First-principles data

* Bi1 Cl12 Cs4 Sb1 in P4/mmm, No. 123: r²SCAN r2SCAN electronic dielectric constant 3.51
* P1 Po1 Th2 in R-3m, No. 166: r2SCAN+rVV10 net spin moment 0.0 Bohr magnetons per atom
* B1 Ga1 N2 in I-42d, No. 122: HSE06 volume per atom 8 Å³/atom
* titanium diphosphide in Pnma, No. 62: a learned potential, quasi-harmonic to first order, on a structure that the potential relaxed and DFT didn't MLIP-predicted CLTE at room temperature, averaged over the three axes 9.9 10⁻⁶/K, MLIP-predicted mean CLTE, 300 K to 1000 K 11.0 10⁻⁶/K, Grüneisen γ (300 K, ML potential) 1.58, constant-volume temperature derivative of pressure at room temperature from a machine-learned force field 3.96 MPa/K, a-axis CTE at room temperature (MLIP) 10.0 10⁻⁶/K, linear thermal expansion coefficient along the b axis at room temperature from a machine-learned potential 10.1 10⁻⁶/K
* Li2WO4 in I-42d: DD-r2SCANH with spin-orbit coupling Eg^dir − Eg (DD-r2SCANH) 0.03 eV
* B2 C1 Fe3 V3 in P-62m, No. 189: GGA-PBE volume per atom 9 Å³/atom
* nickel monoboride in Pnma, No. 62: GGA-PBE D_calc 7.12 g/cm³, energy relative to competing phases 7 meV atom⁻¹, E_coh 5.74 eV per atom, D(EF) 0.33 per eV per atom; vs measured: NiB (CrB type, Cmcm): density 7.13 g/cm³
* SrCaPb in Pnma: r²SCAN volume per atom 36 Å³/atom; vs measured: volume 35.84 Å³/atom (diffraction)